DFT results

Q: What does DFT-r2SCAN give for orthorhombic IrGdSi (No. 62)?
A: The Gd spin moment magnitude (with SOC) is 7.04 μ_B and the net spin moment μS from a spin-orbit calculation is 7.14 μB per formula unit.

Task: estimate the r2SCAN+rVV10 result for monoclinic GaBeSiP₃ (No. 4).
Answer: total magnetic moment per atom 0.00 Bohr magnetons per atom

Q: What does DFT-r2SCAN give for cubic Zn₅Ni₈Ti₃ (No. 221)?
A: The total magnetic moment per atom is 0.00 Bohr magnetons per atom.

Task: estimate the r2SCAN+rVV10 result for monoclinic GeSiN₂S (No. 5).
Answer: ρ 3.66 g cm⁻³, decomposition energy (negative if stable) 64 meV atom⁻¹ and atomisation energy per atom 5.04 eV atom⁻¹

Q: What does r2SCAN+rVV10 give for the Al(100) (Fm3̄m)/Ba₂ZnO₃(001) (C2/c) interface?
A: The shortest interatomic distance across the interface is 1.78 Å and the interfacial dipole is 2.70 eV.

Q: What does r2SCAN+rVV10 give for the FeNi₃(100) (Pm3̄m)/KI(100) (Fm3̄m) interface (remark: this method failed a lab check: work of separation)?
A: The W_sep is 0.623 J/m^2.

Task: estimate the r2SCAN+rVV10 result for orthorhombic SnAuYTe₃ (No. 62).
Answer: Bader partial charge averaged over Y sites 1.84 e, Bader partial charge averaged over Au sites -0.49 e, Bader partial charge averaged over Sn sites 0.80 e and Bader partial charge averaged over Te sites -0.72 e

Task: estimate the DFT-HSE06 result for tetragonal AlCu₃Ir₄ (No. 139).
Answer: average DOS within approximately ±0.2 eV of the Fermi level 0.702 states/eV per atom

Q: What does r2SCAN, from the Fermi surface give for rock-salt ZrN (Fm-3m)?
A: The direction-averaged plasma frequency is 8.93 eV.
Measurements on ZrN (Fm-3m) find a plasma energy of 8.08 eV (film, Drude-Lorentz fit to a published dielectric function).

Task: estimate the DFT-r2SCAN result for orthorhombic V₂Nb₄Si₅ (No. 72) (remark: metallic, and in good metals electrons carry most of the heat).
Answer: electronic thermal conductivity LσT at 300 K (Wiedemann–Franz) 8.9 W/mK, bulk-to-shear modulus ratio 1.57, speed of sound (longitudinal) 7.71 km s⁻¹, shear-wave speed cs 4.53 km s⁻¹, average sound speed v_avg 5.02 km s⁻¹, characteristic Debye temperature Θ 611 K and minimum lattice thermal conductivity 1.6 W/mK

Q: What does r2SCAN+rVV10 give for non-crystalline B₀.₈₅₇C₀.₁₄₃:H (9 at.% H, density 2.095 g/cm³) (remark: a learned potential made the glass)?
A: The constant-volume specific heat (harmonic approximation, 500 K) is 1.75 J/(g K) and the constant-volume specific heat (harmonic approximation, 600 K) is 1.91 J/(g K).

Task: estimate the DFT-r2SCAN result for tetragonal AlPd₃Ca₂Si₄ (No. 115).
Answer: bare intraband plasma frequency ħω_p 5.11 eV, minimum unscreened plasma energy over polarizations 3.86 eV, energy of the lowest plasmon mode 15.69 eV, negative of the ratio of the real to the imaginary part of the permittivity at 633 nm 0.72, solar absorptance at zero transmittance 38 % and luminous transmittance of a 10 nm thick film 45 %

Q: What does DFT-HSE06 give for monoclinic SrNi(CN)₄·5H₂O (No. 12)?
A: The calculated band gap Eg is 3.77 eV.

Q: What does DFT-r2SCAN give for orthorhombic Th₅Si₆ (No. 65)?
A: The V/N is 23.3 Å³ per atom.

Task: estimate the r2SCAN+rVV10 result for Sr3Pd2Bi3 (Cmcm).
Answer: volume-normalized absorption cross section of a small nanosphere in water (400–700 nm) 16 μm²/μm³ and volume-normalized absorption cross section of a small nanosphere in water (700–1350 nm) 6.6 μm²/μm³

Task: estimate the DFT-r2SCAN result for cubic GaNiMn₆N₂ (No. 225).
Answer: electric field gradient Vzz at Mn -5.95 ×10²¹ V/m², (Vxx − Vyy)/Vzz at the Mn site 0.70, magnitude of the Mn quadrupole coupling constant 47.5 MHz, highest Mn NQR frequency 13.2 MHz, electric field gradient Vzz at Ni 0.00 ×10²¹ V/m² and electric field gradient Vzz at Ga 0.00 ×10²¹ V/m²

Task: estimate the r2SCAN+rVV10 with HSE06 band edges result for the Ba₃As₂O₈(0001) (R3̄m)/Bi₂Se₃(0001) (R3̄m) interface.
Answer: ΔEv (Ba₃As₂O₈ relative to Bi₂Se₃) 0.10 eV

Task: estimate the DFT-r2SCAN result for the (1 1 1) cubic MoBaO₃ surface (outermost layer a half layer of Mo, subsurface BaO₃).
Answer: γ_surf 1.64 J/m^2

Q: What does PBEsol+DMFT give for Co2Pt (P-3m1) (+2% biaxial strain in the (0001) plane, other dimensions held)?
A: The largest screened d-shell local moment in the paramagnetic phase is 1.133 μ_B, the maximum equal-time d-shell moment is 1.744 μ_B and the quasiparticle mass renormalisation is 2.717.

Q: What does DFT-r2SCAN give for Sr2InBi5 (I4/mmm) (started as Fmmm)?
A: The average DOS within approximately ±0.2 eV of the Fermi level is 0.549 states/eV per atom and the energy per atom referenced to the I4/mmm structure is 0.00 meV atom⁻¹.

Q: What does DFT-r2SCAN give for a pair of Cu_Ge and Ge_Cu antisite defects in tetragonal Cu₂LaGe₂ (No. 139) (charge: 0)?
A: The formation energy of a close antisite pair is 1.40 eV.

Task: estimate the r2SCAN+U+rVV10 result for Cu2NpI6 (C2/m).
Answer: occupied I 5p band center relative to the Fermi level -2.32 eV

Q: What does DFT-HSE06 give for trigonal ScZn₂LiS₄ (No. 164)?
A: The calculated band gap Eg is 2.67 eV.

Task: estimate the DFT-r2SCAN result for tetragonal IrRb₂Br₅Cl (No. 107).
Answer: magnon band width 135 meV

Q: What does GW (G0W0 from r2SCAN) give for Rb2SeCl6 (Fm-3m)?
A: The calculated minimum direct energy gap is 4.47 eV, the Z factor at the valence band edge is 0.77, the quasiparticle renormalization factor Z at the CBM is 0.79, the calculated Eg (with SOC) is 4.18 eV and the calculated direct gap Eg,dir with spin-orbit coupling included is 4.45 eV.

Q: What does optPBE-vdW give for InGa2AlSb4 (Aem2)?
A: The relative energy vs. I4̄ ordering is 1.488 meV atom⁻¹.

Task: estimate the DFT-r2SCAN result for tetragonal Sb₄GaNAs₄ (No. 82).
Answer: lowest optical phonon frequency at Γ (imaginary shown as negative) 56.55 cm-1

Q: What does G0W0 from r2SCAN give for half-Heusler NiMgSb?
A: The G0W0 electron lifetime at 2 eV is 12.6 fs, the electron IMFP at 2 eV (G0W0) is 6.5 nm, the electron IMFP at 5 eV (G0W0) is 2.4 nm, the G0W0 quasiparticle lifetime of holes 2 eV below the Fermi level is 2.4 fs and the inelastic mean free path (IMFP) of 2 eV holes from G₀W₀ is 0.3 nm.

Task: estimate the r2SCAN+U result for a neutral B vacancy (V(B)) in rhombohedral Sr₆YFeB₆O₁₈ (No. 148) (B-rich chemical potentials).
Answer: ΔM_net -1 μ_B

Task: estimate the r2SCAN+rVV10 result for tetragonal Bi₂Sc₂Ba₂As (No. 139).
Answer: total DOS at the Fermi energy calculated with SOC 0.89 per eV per atom

Task: estimate the DFT-HSE06 result for rhombohedral WP₈O₁₂ (No. 166).
Answer: calculated minimum direct energy gap 3.44 eV and calculated Eg (with SOC) 3.27 eV

Q: What does r2SCAN+U give for trigonal GaNiKF₆ (No. 149) (remark: the magnetic order is undecided)?
A: The maximum local magnetic moment is 1.75 μ_B, the μ_0M_s is 0.17 T and the energy by which FM order is favored over the best competing order is 0.0 meV per magnetic atom.